Compound  Symmetry  Case  Functional  Volume [Å³ per atom]  measured
K<sub>3</sub>As  P6<sub>3</sub>cm, hexagonal  -  r²SCAN+rVV10  36.3  K3As (P63/mmc): volume = 36.99 Å³/atom (diffraction)
SnPt<sub>2</sub>Gd  P6<sub>3</sub>/mmc, hexagonal  -  r²SCAN  20.5  volume = 20.15 Å³/atom (diffraction)
Cu<sub>4</sub>NaSe<sub>3</sub>S  P3m1, trigonal  -  GGA-PBEsol  18.2  -
Ag<sub>3</sub>LiF<sub>2</sub>  P-3m1, trigonal  -  r²SCAN  12.9  -
lead-tin yellow type I (SnPb<sub>2</sub>O<sub>4</sub>)  P4<sub>2</sub>/mbc, tetragonal  -  HSE  17.7  -
Sr<sub>4</sub>O<sub>3</sub>  P4/nmm, tetragonal  -  r²SCAN  23.3  -
TlBiMgBr6  P-31c  -  r²SCAN+rVV10  34.3  -
Ga<sub>2</sub>In<sub>3</sub>As<sub>4</sub>Sb  R3m, rhombohedral  at 3 GPa  PET-OMAD-S (machine-learned potential)  25.8  -